Computed values

La5PtSb2 (space group Pbam, #55)
functional: r²SCAN+rVV10
remark: metallic, and in good metals electrons carry most of the heat
K/μ: 2.07
longitudinal acoustic velocity: 3.47 km s⁻¹
transverse wave speed cT: 1.88 km s⁻¹
mean sound speed: 2.10 km s⁻¹
Debye temp.: 198 K
minimum lattice thermal conductivity κ_min: 0.40 W/m-K

Y3Fe8Ni (space group R-3m, #166)
functional: DFT-r2SCAN
remark: metallic, and in good metals electrons carry most of the heat
K/μ: 1.96
longitudinal acoustic velocity: 5.20 km s⁻¹
transverse wave speed cT: 2.87 km s⁻¹
mean sound speed: 3.19 km s⁻¹
Debye temp.: 381 K
minimum lattice thermal conductivity κ_min: 0.97 W/m-K

Ca4GeN4 (space group P-1)
functional: DFT-r2SCAN
K/μ: 2.16
longitudinal acoustic velocity: 6.67 km s⁻¹
transverse wave speed cT: 3.57 km s⁻¹
mean sound speed: 3.99 km s⁻¹
Debye temp.: 479 K
minimum lattice thermal conductivity κ_min: 1.3 W/m-K

monoclinic LaTaO4 (space group P2_1/c, #14)
functional: DFT-r2SCAN
K/μ: 2.34
longitudinal acoustic velocity: 5.32 km s⁻¹
transverse wave speed cT: 2.77 km s⁻¹
mean sound speed: 3.10 km s⁻¹
Debye temp.: 387 K
minimum lattice thermal conductivity κ_min: 1.1 W/m-K

BaLaNiNbO6 (space group P1)
functional: r²SCAN+U
K/μ: 2.13
longitudinal acoustic velocity: 6.08 km s⁻¹
transverse wave speed cT: 3.27 km s⁻¹
mean sound speed: 3.65 km s⁻¹
Debye temp.: 462 K
minimum lattice thermal conductivity κ_min: 1.3 W/m-K

Sc2MgIr2 (space group Immm)
functional: DFT-r2SCAN
remark: metallic, and in good metals electrons carry most of the heat
K/μ: 4.68
longitudinal acoustic velocity: 4.25 km s⁻¹
transverse wave speed cT: 1.73 km s⁻¹
mean sound speed: 1.96 km s⁻¹
Debye temp.: 222 K
minimum lattice thermal conductivity κ_min: 0.62 W/m-K

Y2Mg3Ag4 (space group P-3m1)
functional: DFT-r2SCAN
remark: metallic, and in good metals electrons carry most of the heat
K/μ: 4.34
longitudinal acoustic velocity: 3.78 km s⁻¹
transverse wave speed cT: 1.59 km s⁻¹
mean sound speed: 1.80 km s⁻¹
Debye temp.: 193 K
minimum lattice thermal conductivity κ_min: 0.50 W/m-K

ordered Hf0.75Zr0.25 (space group Imm2, #44)
functional: DFT-r2SCAN
remark: metallic, and in good metals electrons carry most of the heat
K/μ: 1.88
longitudinal acoustic velocity: 3.98 km s⁻¹
transverse wave speed cT: 2.22 km s⁻¹
mean sound speed: 2.47 km s⁻¹
Debye temp.: 260 K
minimum lattice thermal conductivity κ_min: 0.59 W/m-K

TiSnSe4 (space group P2/m, #10)
functional: r²SCAN+rVV10
remark: metallic, and in good metals electrons carry most of the heat
K/μ: 2.23
longitudinal acoustic velocity: 3.17 km s⁻¹
transverse wave speed cT: 1.68 km s⁻¹
mean sound speed: 1.88 km s⁻¹
Debye temp.: 192 K
minimum lattice thermal conductivity κ_min: 0.43 W/m-K

VO2 (space group P1, #1)
functional: r²SCAN+U
K/μ: 1.81
longitudinal acoustic velocity: 7.73 km s⁻¹
transverse wave speed cT: 4.36 km s⁻¹
mean sound speed: 4.85 km s⁻¹
Debye temp.: 667 K
minimum lattice thermal conductivity κ_min: 2.0 W/m-K
observed: VO2 (P21/c): Debye temperature = 750 K

hexagonal epsilon-NbN
functional: DFT-r2SCAN
remark: metallic, and in good metals electrons carry most of the heat
K/μ: 4.59
longitudinal acoustic velocity: 6.64 km s⁻¹
transverse wave speed cT: 2.73 km s⁻¹
mean sound speed: 3.09 km s⁻¹
Debye temp.: 415 K
minimum lattice thermal conductivity κ_min: 1.4 W/m-K
observed: NbN (hexagonal epsilon-NbN, P63/mmc): longitudinal speed of sound = 8.77 km/s (ceramic, 300 K, ultrasonic interferometry), transverse speed of sound = 4.91 km/s (ceramic, 300 K, ultrasonic interferometry), Debye temperature = 738 K (ceramic, 300 K, from elastic constants, ultrasonic interferometry)

La2Y3Au2 (space group C2/m, #12)
functional: DFT-r2SCAN
remark: metallic, and in good metals electrons carry most of the heat
K/μ: 2.42
longitudinal acoustic velocity: 3.24 km s⁻¹
transverse wave speed cT: 1.68 km s⁻¹
mean sound speed: 1.88 km s⁻¹
Debye temp.: 180 K
minimum lattice thermal conductivity κ_min: 0.38 W/m-K

Ba2Pd4CuGa3 (space group P-4m2, #115)
functional: DFT-r2SCAN
remark: metallic, and in good metals electrons carry most of the heat
K/μ: 4.24
longitudinal acoustic velocity: 3.63 km s⁻¹
transverse wave speed cT: 1.54 km s⁻¹
mean sound speed: 1.74 km s⁻¹
Debye temp.: 188 K
minimum lattice thermal conductivity κ_min: 0.49 W/m-K

Mg4IrPt3 (space group P4/mmm, #123)
functional: DFT-r2SCAN
remark: metallic, and in good metals electrons carry most of the heat
K/μ: 2.40
longitudinal acoustic velocity: 4.29 km s⁻¹
transverse wave speed cT: 2.22 km s⁻¹
mean sound speed: 2.49 km s⁻¹
Debye temp.: 299 K
minimum lattice thermal conductivity κ_min: 0.79 W/m-K

CaPt3AuB (space group P6/mmm, #191)
functional: DFT-r2SCAN
remark: metallic, and in good metals electrons carry most of the heat
K/μ: 2.73
longitudinal acoustic velocity: 4.17 km s⁻¹
transverse wave speed cT: 2.07 km s⁻¹
mean sound speed: 2.32 km s⁻¹
Debye temp.: 271 K
minimum lattice thermal conductivity κ_min: 0.71 W/m-K

V3O5F3 (space group Cc, #9)
functional: r²SCAN+U
K/μ: 1.59
longitudinal acoustic velocity: 5.22 km s⁻¹
transverse wave speed cT: 3.06 km s⁻¹
mean sound speed: 3.39 km s⁻¹
Debye temp.: 449 K
minimum lattice thermal conductivity κ_min: 1.2 W/m-K